DFT results

formula; symmetry; functional; superconducting critical temperature T_c from the isotropic Eliashberg equations [K]; lab value
calcium actinium antimonide (CaAcSb); I4/mmm; isotropic Eliashberg theory in PBEsol; 0.0; -
rock-salt tin monophosphide; -; isotropic Eliashberg theory in r²SCAN; 2.5; superconducting temperature 2.8 K
La2CH; R-3m; isotropic Eliashberg theory in r²SCAN; 0.8; -
titanium tungsten carbide (Ti3WC4); R-3m; isotropic Eliashberg theory in PBEsol; 4.3; -
hafnium zirconium sulfide (Hf2Zr3S3); P-6m2; isotropic Eliashberg theory in PBEsol; 0.3; -
Ti2SiC MAX phase; -; isotropic Eliashberg theory in PBEsol; 0.0; -
strontium copper tin germanide (SrCuSn2Ge); I4mm; isotropic Eliashberg theory in PBEsol; 0.0; -
A15 Mo3Ge; Pm-3n; isotropic Eliashberg theory in PBEsol; 1.0; superconducting temperature 1.43 K
rock-salt indium monophosphide; -; isotropic Eliashberg theory in PBEsol; 7.8; -
ThRhSi; P63/mmc; isotropic Eliashberg theory in PBEsol; 12.9; -
Cu3Au-type Zr3In; -; isotropic Eliashberg theory in PBEsol; 0.2; -
Sn4P3; R-3m; isotropic Eliashberg theory in PBEsol; 0.2; -
Pd5GaBi intermetallic; P4/mmm; isotropic Eliashberg theory in PBEsol; 0.0; -
Zr3CdAl intermetallic; Cmmm; isotropic Eliashberg theory in PBEsol; 1.6; -
Zr2Be intermetallic; I4/mcm; isotropic Eliashberg theory in PBEsol; 8.3; -
lutetium scandium lead telluride (Lu3ScPb2Te2); P3m1; isotropic Eliashberg theory in PBEsol; 0.0; -